Cu3As (I-43d): theory against experiment

### Density
| source | value | notes |
|---|---|---|
| r2SCAN meta-GGA | 8.04 g/cm³ | calculated |
| DFT (PBEsol) | 8.22 g/cm³ | calculated |
| DFT-LDA | 8.45 g/cm³ | calculated |
| expt. | 8 g/cm³ | cubic |
| expt. | 7.95 g/cm³ | domeykite, calculated from cell, X-ray |
| expt. | 8.05 g/cm³ | domeykite, 294 K |
| expt. | 7.7 g/cm³ | domeykite (α), cubic |

### Lattice constant a
| source | value | notes |
|---|---|---|
| DFT-LDA | 9.417 Å | calculated |
| expt. | 9.611 Å | domeykite |

### Volume
| source | value | notes |
|---|---|---|
| DFT-LDA | 13.05 Å³/atom | calculated |
| PET-OMAD-S (machine-learned potential) | 13.45 Å³/atom | calculated |
| DFT (PBEsol) | 13.4 Å³/atom | calculated |
| r2SCAN meta-GGA | 13.7 Å³/atom | calculated |
| expt. | 13.91 Å³/atom | diffraction |

### Heat capacity at 300 K
| source | value | notes |
|---|---|---|
| r2SCAN, quasi-harmonic to first order, at constant pressure, with the electrons' part, if any | 99.2 J/(K mol Cu3As) | calculated |
| expt. | 102 J/(mol K) | heat capacity, domeykite |